## titanium tantalum gallium nitride Ti3TaGa2N2 in P3m1
r2SCAN meta-GGA results
Vzz(Ta): 8.41 ×10²¹ V/m²
quadrupole asymmetry parameter for tantalum: 0.00
magnitude of CQ(Ta): 645 MHz
highest nuclear quadrupole resonance frequency of tantalum: 138 MHz

## PuSnBr5 in P21/m
r2SCAN+rVV10 results
Vzz(Sn): -4.05 ×10²¹ V/m²
quadrupole asymmetry parameter for tin: 0.89

## Mg-Ir-Ag compound Mg8Ir2Ag in C2/m
r2SCAN meta-GGA results
Vzz(Ag): -4.95 ×10²¹ V/m²
quadrupole asymmetry parameter for silver: 0.90

## Pt-Cu-Al compound Pt6CuAl in P4/mmm
r2SCAN meta-GGA results
Vzz(Al): -0.24 ×10²¹ V/m²
quadrupole asymmetry parameter for aluminum: 0.00
magnitude of CQ(Al): 0.866 MHz
highest nuclear quadrupole resonance frequency of aluminum: 0.260 MHz

## yttrium manganese chromium oxide Y2MnCrO6 in P2_1/c
r2SCAN+U results
Vzz(Y): -7.71 ×10²¹ V/m²
quadrupole asymmetry parameter for yttrium: 0.21
Vzz(Mn): -5.24 ×10²¹ V/m²
quadrupole asymmetry parameter for manganese: 0.99
magnitude of CQ(Mn): 41.8 MHz
highest nuclear quadrupole resonance frequency of manganese: 11.1 MHz

## francium copper neptunium selenide FrCuNpSe3 in Cmcm
r2SCAN+rVV10 results
Vzz(Fr): 15.9 ×10²¹ V/m²
quadrupole asymmetry parameter for francium: 0.76
Vzz(Cu): -0.64 ×10²¹ V/m²
quadrupole asymmetry parameter for copper: 0.40
magnitude of CQ(Cu): 3.41 MHz
highest nuclear quadrupole resonance frequency of copper: 1.75 MHz

## Rh2SbSi in Pmn2_1
r2SCAN meta-GGA results
Vzz(Si): 3.24 ×10²¹ V/m²
quadrupole asymmetry parameter for silicon: 0.71
Vzz(Sb): -14.1 ×10²¹ V/m²
quadrupole asymmetry parameter for antimony: 0.41
magnitude of CQ(Sb): 185 MHz
highest nuclear quadrupole resonance frequency of antimony: 53.8 MHz

## Zr-Al-Sn compound Zr6AlSn in P-6m2
r2SCAN meta-GGA results
Vzz(Al): -0.12 ×10²¹ V/m²
quadrupole asymmetry parameter for aluminum: 0.00
magnitude of CQ(Al): 0.433 MHz
highest nuclear quadrupole resonance frequency of aluminum: 0.130 MHz
Vzz(Sn): -0.29 ×10²¹ V/m²
quadrupole asymmetry parameter for tin: 0.00

## KCr4O8 in I4/m
r2SCAN+U results
Vzz(K): 2.93 ×10²¹ V/m²
quadrupole asymmetry parameter for potassium: 0.00
magnitude of CQ(K): 4.28 MHz
highest nuclear quadrupole resonance frequency of potassium: 2.14 MHz
Vzz(Cr): -4.20 ×10²¹ V/m²
quadrupole asymmetry parameter for chromium: 0.86

## cesium thallium calcium chloride CsTlCaCl6 in P312
r2SCAN+rVV10 results
Vzz(Cs): -4.30 ×10²¹ V/m²
quadrupole asymmetry parameter for cesium: 0.00
magnitude of CQ(Cs): 0.356 MHz
highest nuclear quadrupole resonance frequency of cesium: 0.076 MHz
Vzz(Tl): -1.29 ×10²¹ V/m²
quadrupole asymmetry parameter for thallium: 0.00

## zirconium rhodium gallium germanide Zr3RhGa3Ge2 in P-62m
r2SCAN meta-GGA results
Vzz(Ga): -7.64 ×10²¹ V/m²
quadrupole asymmetry parameter for gallium: 0.16
magnitude of CQ(Ga): 31.6 MHz
highest nuclear quadrupole resonance frequency of gallium: 15.9 MHz
Vzz(Ge): -9.46 ×10²¹ V/m²
quadrupole asymmetry parameter for germanium: 0.00

## C15 GdNi2
r2SCAN meta-GGA results
Vzz(Gd): 0.00 ×10²¹ V/m²
Vzz(Ni): -3.42 ×10²¹ V/m²
quadrupole asymmetry parameter for nickel: 0.00
magnitude of CQ(Ni): 13.4 MHz
highest nuclear quadrupole resonance frequency of nickel: 6.70 MHz

## Mg-Hf-Pt compound MgHfPt6 in P4/mmm
r2SCAN meta-GGA results
Vzz(Mg): 0.17 ×10²¹ V/m²
quadrupole asymmetry parameter for magnesium: 0.00
magnitude of CQ(Mg): 0.812 MHz
highest nuclear quadrupole resonance frequency of magnesium: 0.244 MHz
quadrupole asymmetry parameter for hafnium: 0.00

## Ti-Mo-Rh compound Ti8Mo2Rh in C2/m
r2SCAN meta-GGA results
Vzz(Mo): 9.39 ×10²¹ V/m²
quadrupole asymmetry parameter for molybdenum: 0.28
magnitude of CQ(Mo): 4.99 MHz
highest nuclear quadrupole resonance frequency of molybdenum: 1.48 MHz
Vzz(Rh): 3.80 ×10²¹ V/m²
quadrupole asymmetry parameter for rhodium: 0.22

## AuCu3-type PrSn3
r2SCAN meta-GGA results
Vzz(Pr): 0.00 ×10²¹ V/m²
Vzz(Sn): 16.1 ×10²¹ V/m²
quadrupole asymmetry parameter for tin: 0.00

## barium iron neptunium oxide BaFeNpO5 in C2/c
r2SCAN+U results
Vzz(Ba): 19.8 ×10²¹ V/m²
quadrupole asymmetry parameter for barium: 0.18
magnitude of CQ(Ba): 113 MHz
highest nuclear quadrupole resonance frequency of barium: 56.9 MHz
Vzz(Fe): -14.6 ×10²¹ V/m²
quadrupole asymmetry parameter for iron: 0.26

## magnesium zinc manganese sulfide MgZn2MnS4 in I-42m
r2SCAN meta-GGA results
Vzz(Mg): -0.34 ×10²¹ V/m²
quadrupole asymmetry parameter for magnesium: 0.00
magnitude of CQ(Mg): 1.63 MHz
highest nuclear quadrupole resonance frequency of magnesium: 0.488 MHz
Vzz(Zn): 0.70 ×10²¹ V/m²
quadrupole asymmetry parameter for zinc: 0.01

## La-Ir-Zn compound LaIr4Zn in P-6m2
r2SCAN meta-GGA results
Vzz(La): 5.69 ×10²¹ V/m²
quadrupole asymmetry parameter for lanthanum: 0.00
magnitude of CQ(La): 28.4 MHz
highest nuclear quadrupole resonance frequency of lanthanum: 6.08 MHz
Vzz(Zn): -10.3 ×10²¹ V/m²
quadrupole asymmetry parameter for zinc: 0.00

## Lu2MgS4 thiospinel
r2SCAN meta-GGA results
Vzz(Lu): 0.64 ×10²¹ V/m²
quadrupole asymmetry parameter for lutetium: 0.00
magnitude of CQ(Lu): 53.7 MHz
highest nuclear quadrupole resonance frequency of lutetium: 11.5 MHz
Vzz(Mg): 0.00 ×10²¹ V/m²
Vzz(S): 2.67 ×10²¹ V/m²

## Ba-Ag-Bi compound BaAgBi in P6_3/mmc
r2SCAN+rVV10 results
Vzz(Ba): 0.08 ×10²¹ V/m²
quadrupole asymmetry parameter for barium: 0.00
magnitude of CQ(Ba): 0.464 MHz
highest nuclear quadrupole resonance frequency of barium: 0.232 MHz
Vzz(Ag): 15.2 ×10²¹ V/m²
quadrupole asymmetry parameter for silver: 0.00

## calcium copper antimonide CaCuSb in P6_3/mmc
r2SCAN meta-GGA results
Vzz(Ca): -0.15 ×10²¹ V/m²
quadrupole asymmetry parameter for calcium: 0.00
magnitude of CQ(Ca): 0.149 MHz
highest nuclear quadrupole resonance frequency of calcium: 0.032 MHz
Vzz(Cu): 7.25 ×10²¹ V/m²
quadrupole asymmetry parameter for copper: 0.00

## K2PdSeTe in Imm2
r2SCAN+rVV10 results
Vzz(Se): -18.7 ×10²¹ V/m²
quadrupole asymmetry parameter for selenium: 0.00

## Cu4AuZn in P21/m
r2SCAN meta-GGA results
Vzz(Zn): -0.50 ×10²¹ V/m²
quadrupole asymmetry parameter for zinc: 0.35
magnitude of CQ(Zn): 1.49 MHz
highest nuclear quadrupole resonance frequency of zinc: 0.437 MHz

## YTa2Ru2 in I4/mmm
r2SCAN meta-GGA results
Vzz(Y): 2.41 ×10²¹ V/m²
quadrupole asymmetry parameter for yttrium: 0.00
Vzz(Ta): 22.8 ×10²¹ V/m²
quadrupole asymmetry parameter for tantalum: 0.00
magnitude of CQ(Ta): 1749 MHz
highest nuclear quadrupole resonance frequency of tantalum: 375 MHz

## Y-Zn compound YZn5 in P6_3/mmc
r2SCAN meta-GGA results
Vzz(Y): -3.39 ×10²¹ V/m²
quadrupole asymmetry parameter for yttrium: 0.62

## C16H20AuN4NaO4S6 in P-1
r2SCAN+rVV10 results
Vzz(Na): 0.50 ×10²¹ V/m²
quadrupole asymmetry parameter for sodium: 0.79
magnitude of CQ(Na): 1.25 MHz
highest nuclear quadrupole resonance frequency of sodium: 0.685 MHz

## AtKO6Pt in P312
r2SCAN meta-GGA results
Vzz(O): -14.9 ×10²¹ V/m²
quadrupole asymmetry parameter for oxygen: 0.61
magnitude of CQ(O): 9.20 MHz
highest nuclear quadrupole resonance frequency of oxygen: 2.60 MHz

## potassium actinium neptunium selenide K3Ac2NpSe6 in C2/m
r2SCAN+rVV10 results
Vzz(Ac): 10.7 ×10²¹ V/m²
quadrupole asymmetry parameter for actinium: 0.05

## shandite (Ni3Pb2S2)
r2SCAN meta-GGA results
Vzz(Ni): -1.61 ×10²¹ V/m²
quadrupole asymmetry parameter for nickel: 0.81
magnitude of CQ(Ni): 6.32 MHz
highest nuclear quadrupole resonance frequency of nickel: 3.48 MHz
Vzz(S): -1.24 ×10²¹ V/m²
quadrupole asymmetry parameter for sulfur: 0.00

## strontium tin oxide SrSnO3 in P4/mbm
r2SCAN meta-GGA results
Vzz(Sr): 8.75 ×10²¹ V/m²
quadrupole asymmetry parameter for strontium: 0.24
magnitude of CQ(Sr): 64.5 MHz
highest nuclear quadrupole resonance frequency of strontium: 10.7 MHz
Vzz(Sn): 1.79 ×10²¹ V/m²
quadrupole asymmetry parameter for tin: 0.00
experiment: SrSnO3 (Pnma): field gradient asymmetry 0.73 (for Sr, by nuclear magnetic resonance), quadrupole coupling 31.6 MHz (for Sr, for ⁸⁷Sr, by nuclear magnetic resonance)

## potassium lithium yttrium chloride KLiYCl5 in C2/c
r2SCAN+rVV10 results
Vzz(K): 2.20 ×10²¹ V/m²
quadrupole asymmetry parameter for potassium: 0.48
magnitude of CQ(K): 3.21 MHz
highest nuclear quadrupole resonance frequency of potassium: 1.66 MHz
Vzz(Li): 0.033 ×10²¹ V/m²
quadrupole asymmetry parameter for lithium: 0.66

## strontium rhodium platinum antimonide Sr2RhPt3Sb4 in P-4m2
r2SCAN meta-GGA results
Vzz(Sr): 0.73 ×10²¹ V/m²
quadrupole asymmetry parameter for strontium: 0.03
magnitude of CQ(Sr): 5.40 MHz
highest nuclear quadrupole resonance frequency of strontium: 0.900 MHz
quadrupole asymmetry parameter for rhodium: 0.00